First-principles data

Task: estimate the r²SCAN+rVV10 result for SrCrC in P4/nmm.
Answer: strontium 4d density of states at the Fermi energy per eV per strontium atom 0.31, chromium 3d density of states at the Fermi energy per eV per chromium atom 0.70 and carbon 2p density of states at the Fermi energy per eV per carbon atom 0.093

Task: estimate the r²SCAN's bands fitted to HSE06's (with spin-orbit coupling) result for Cu2ZnSiSe4 in Pmn21.
Answer: Eg of the adopted band structure in HSE06 with spin-orbit interaction 1.64 eV

Q: What does r²SCAN+rVV10 give for the C15 LuIr2(100)/β-W(100) interface?
A: The interface separation energy is 6.03 J/m², the shortest distance across the interface is 2.55 Å and the work function difference (LuIr2 minus W) is 0.553 eV.

Q: What does DFT (r2SCAN) give for BaFe2O4 in P63?
A: The formation energy from the elements is -2.2 eV atom⁻¹.

Task: estimate the r²SCAN with HSE06 band edges result for a Na dopant on a Hf site in HfO2 in Pca21 (remark: further charges may be stable).
Answer: unpaired electron number in the q = -1 state 0.00, unpaired electron number in the q = -2 state 1 and unpaired electron number in the q = -3 state 0.00

Q: What does DFT (r2SCAN) give for TcAg2Zn in P4/nmm?
A: The total magnetic moment per atom is 0.0 Bohr magnetons per atom.

Experiment gives LaAlSi (I41md) a highest zone-centre phonon of 422 cm⁻¹ (body-centered tetragonal, LaPtGe-type, single crystal, 300 K, polarized Raman spectroscopy).
Task: estimate the DFT (PBEsol) result for LaAlSi in I41md (remark: without LO-TO splitting).
Answer: highest Γ-point phonon frequency 426 cm^-1

Task: estimate the DFT (r2SCAN) result for SmNiGa4 in Cmcm.
Answer: interband imaginary permittivity ε″ at 0.5 eV 83, interband imaginary permittivity ε″ at 0.75 eV 54, interband imaginary permittivity ε″ at 1 eV 39, interband imaginary permittivity ε″ at 1.25 eV 36, interband imaginary permittivity ε″ at 1.5 eV 32 and interband imaginary permittivity ε″ at 2 eV 26

Q: What does HSE06 + SOC give for Al0.3125Ga0.6875As/ZnS0.3125Se0.6875 on GaAs(110) (remark: this method failed a lab check: barrier for electrons)?
A: The conduction band offset ΔEc (positive if lower in Al0.3125Ga0.6875As) is -0.279 eV.

Q: What does DFT (r2SCAN) give for NbIr5 in Cmmm (remark: without LO-TO splitting)?
A: The highest Γ-point phonon frequency is 232 cm^-1.

Q: What does DFT (r2SCAN) give for BaCaPdAu in R3m?
A: The bulk resistivity times mean free path along the axis where the product is largest is 24.2 ×10⁻¹⁶ Ω m².

Q: What does DFT (r2SCAN) give for Fe2NiSi in I4/mmm?
A: The nearest-neighbour Fe–Fe distance is 2.43 Å and the dNN(Ni–Si) is 2.43 Å.

Q: What does DFT (r2SCAN) give for SrAuSi3 in I4mm?
A: The u_rms of Sr along c at 298 K is 0.093 Å, the root mean square atomic displacement (Sr, ⊥ c, 298 K) is 0.093 Å, the u_rms of Au along c at 298 K is 0.084 Å, the root mean square atomic displacement (Au, ⊥ c, 298 K) is 0.082 Å, the u_rms of Si along c at 298 K is 0.083 Å and the root mean square atomic displacement (Si, ⊥ c, 298 K) is 0.095 Å.

Q: What does r²SCAN + SOC give for Nb3Mn2Ga3 in Immm?
A: The MCA constant is 0.46 MJ/m³ and the MAE is 0.18 meV per magnetic atom.

Task: estimate the DFT (r2SCAN) result for Ti5Ir6Ga in Immm.
Answer: Vzz(Ga) -1.96 ×10²¹ V/m², Ga quadrupolar asymmetry parameter ηQ 0.26, absolute value of eQV_zz/h at the gallium nucleus 8.10 MHz and highest-frequency Ga NQR line 4.09 MHz

Task: estimate the DFT (r2SCAN) result for ErCo4B in P6/mmm.
Answer: Vzz(B) -0.53 ×10²¹ V/m², B quadrupolar asymmetry parameter ηQ 0.42, absolute value of eQV_zz/h at the boron nucleus 0.521 MHz and highest-frequency B NQR line 0.268 MHz

Q: What does DFT (r2SCAN) give for Sr2MgIn2 in C2/m?
A: The Vzz(Mg) is 0.64 ×10²¹ V/m², the Mg quadrupolar asymmetry parameter ηQ is 0.49, the absolute value of eQV_zz/h at the magnesium nucleus is 3.07 MHz and the highest-frequency Mg NQR line is 0.882 MHz.

Task: estimate the r²SCAN+U result for PbCo2F8 in I-42m.
Answer: total magnetic moment per atom 0.0 Bohr magnetons per atom

Task: estimate the HSE06 with r²SCAN's spin-orbit shift result for a vertical PtO2/HfSeS heterostructure of monolayers.
Answer: theoretical bandgap of HfSeS 1.41 eV and theoretical bandgap of PtO2 3.43 eV

Q: What does hybrid DFT (HSE06) give for Hg2CdF8 in P-1?
A: The theoretical Eg^dir is 2.00 eV and the theoretical Eg^SOC is 1.81 eV.

Q: What does r²SCAN+U give for Na2MnCl4 in Pbam?
A: The me* along c is 0.86 m_0 and the effective mass of electrons along the crystallographic a axis is 46 m_0.

Task: estimate the r²SCAN shifted to the HSE06 gap result for Ca2Al2Hf2O9 in Pbcn.
Answer: lowest photon energy with direct absorption coefficient α_dir ≥ 1 μm⁻¹ 6.91 eV, theoretical absorption edge offset above Eg 0.07 eV, lowest photon energy with direct absorption coefficient α_dir ≥ 10 μm⁻¹ 7.12 eV, direct absorption coefficient at 589 nm 0.00 per μm and maximum theoretical PV efficiency for a 0.5-micrometer-thick absorber (direct absorption only) 0.0 %

Q: What does r²SCAN+rVV10 give for C16H10F6N2O2Pd in P-1?
A: The average N Bader charge is -1.26 e, the average H Bader charge is 0.10 e, the average Pd Bader charge is 0.91 e, the average C Bader charge is 0.44 e, the average O Bader charge is -1.14 e and the average F Bader charge is -0.68 e.

Task: estimate the DFT (PBEsol) result for In4Al3N7 in R3m.
Answer: directional harmonic mean hole mass ⟨1/mh*⟩⁻¹ 0.655 m_0

Q: What does DFT (r2SCAN) give for Sr2AgGa4Sn3 in P-4m2?
A: The Vzz(Sr) is -1.12 ×10²¹ V/m², the Sr quadrupolar asymmetry parameter ηQ is 0.06, the absolute value of eQV_zz/h at the strontium nucleus is 8.28 MHz, the highest-frequency Sr NQR line is 1.38 MHz, the Vzz(Ag) is -4.88 ×10²¹ V/m² and the Ag quadrupolar asymmetry parameter ηQ is 0.00.

Task: estimate the hybrid DFT (HSE06) result for a neutral H interstitial in TaNb2P3 in Cm (cell size N_atoms = 48).
Answer: theoretical E_LUMO − E_HOMO 0.000 eV

Q: What does DFT (PBEsol) give for KHgF in P4/nmm?
A: The min. optical phonon freq. at Γ (imag. as negative) is 20.44 cm^-1, the ε∞ (isotropic average) is 6.181 and the orientationally averaged refractive index in the long-wavelength limit is 2.486.

Q: What does r²SCAN+rVV10 give for RbMgPuTe3 in P21/m?
A: The dNN(Mg–Te) is 2.73 Å, the dNN(Pu–Te) is 3.10 Å and the dNN(Rb–Te) is 3.64 Å.

Q: What does DFT (r2SCAN) give for Hf2Ta2C3(100) surface in C2/m (Hf-terminated, with Ta beneath and, on the other side, C-terminated, with Hf beneath)?
A: The average surface energy of the two slab faces is 3.43 J/m² and the mean surface stress (fxx + fyy)/2 (tension positive) is -0.2 N/m.

Task: estimate the PBEsol+DMFT at 600 K with a fixed double counting, paramagnetic result for Cr5PdGa6 in Immm (double counting: fixed, bands: pbesol, kelvin: 600).
Answer: DMFT bandgap Eg in the PM phase 0.0 eV, largest PM-state long-lived site magnetic moment along one axis calculated with DMFT 3.55 μ_B and largest instantaneous local magnetic moment along one axis from DMFT 3.78 μ_B

Task: estimate the HSE06 with spin-orbit coupling where it matters, at 300 K result for CuBS2 in I-42d.
Answer: hole density-of-states effective mass (HSE06) 0.80 m_0

Q: What does DFT (r2SCAN) give for Ni3Zn2Ge in Cmmm?
A: The nickel 3d density of states at the Fermi energy per eV per nickel atom is 0.60, the zinc 3d density of states at the Fermi energy per eV per zinc atom is 0.011, the germanium 4s density of states at the Fermi energy per eV per germanium atom is 0.077 and the germanium 4p density of states at the Fermi energy per eV per germanium atom is 0.33.